{"compound": "monoclinic InSrF5", "space_group": "C2/c", "method": "r2SCAN meta-GGA", "remark": "without LO-TO splitting", "highest zone-center phonon [cm⁻¹]": 485}
{"compound": "monoclinic PbCdK2O4", "space_group": "P2/m", "method": "DFT-LDA", "remark": "without LO-TO splitting", "highest zone-center phonon [cm⁻¹]": 469}
{"compound": "tetragonal ordered FrNaTe0.75Se0.25", "space_group": "I4mm", "method": "HISS", "remark": "without LO-TO splitting", "highest zone-center phonon [cm⁻¹]": 186}
{"compound": "cubic VTl3Se4", "space_group": "I-43m", "method": "r²SCAN+rVV10", "remark": "without LO-TO splitting", "highest zone-center phonon [cm⁻¹]": 376, "measured": "highest zone-centre phonon = 365.9 cm⁻¹ (300 K, Raman)"}
{"compound": "CuSnAs", "space_group": "P63mc", "method": "PET-MAD-S 1.6 (machine-learned potential)", "remark": "without LO-TO splitting", "highest zone-center phonon [cm⁻¹]": 223}
{"compound": "monoclinic BaLiB3S6", "space_group": "Cc", "method": "r2SCAN meta-GGA", "remark": "without LO-TO splitting", "highest zone-center phonon [cm⁻¹]": 945}
{"compound": "NbNi6Si", "space_group": "P-6m2", "method": "SevenNet-l3i5 (machine-learned potential)", "remark": "without LO-TO splitting", "highest zone-center phonon [cm⁻¹]": 309}
{"compound": "double perovskite MoMnBa2O6", "method": "r²SCAN+U", "remark": "without LO-TO splitting", "highest zone-center phonon [cm⁻¹]": 775}
{"compound": "orthorhombic Y4CN", "space_group": "Imma", "method": "MACE-MPA-0 (machine-learned potential)", "remark": "without LO-TO splitting", "highest zone-center phonon [cm⁻¹]": 470}
{"compound": "triclinic SnMnLaSrO6", "space_group": "P1", "method": "r²SCAN+U", "remark": "without LO-TO splitting", "highest zone-center phonon [cm⁻¹]": 703}
{"compound": "tetragonal RuV7", "space_group": "I4/mmm", "method": "DFT (PBEsol)", "remark": "without LO-TO splitting", "highest zone-center phonon [cm⁻¹]": 307}
{"compound": "trigonal Nb2ZrSi2C5", "space_group": "P3m1", "method": "HSEsol", "remark": "without LO-TO splitting", "highest zone-center phonon [cm⁻¹]": 800}
{"compound": "tetragonal HgGa2Se4 (mercury selenogallate)", "space_group": "P-42m", "method": "DFT-LDA", "remark": "without LO-TO splitting", "highest zone-center phonon [cm⁻¹]": 265}
{"compound": "tetragonal Sn2Cd2Sr", "space_group": "I4/mmm", "method": "MACE-MPA-0 (machine-learned potential)", "remark": "without LO-TO splitting", "highest zone-center phonon [cm⁻¹]": 143}
{"compound": "gibbsite (ATH)", "method": "r²SCAN+rVV10", "remark": "without LO-TO splitting", "highest zone-center phonon [cm⁻¹]": 3743, "measured": "highest zone-centre phonon = 3620 cm⁻¹ (gibbsite, powder, infrared spectroscopy)"}
{"compound": "orthorhombic CrSBr (chromium thiobromide)", "space_group": "Pmmn", "method": "r²SCAN+rVV10", "remark": "without LO-TO splitting", "highest zone-center phonon [cm⁻¹]": 362, "measured": "highest zone-centre phonon = 367.5 cm⁻¹ (orthorhombic layered, single crystal, Raman scattering)"}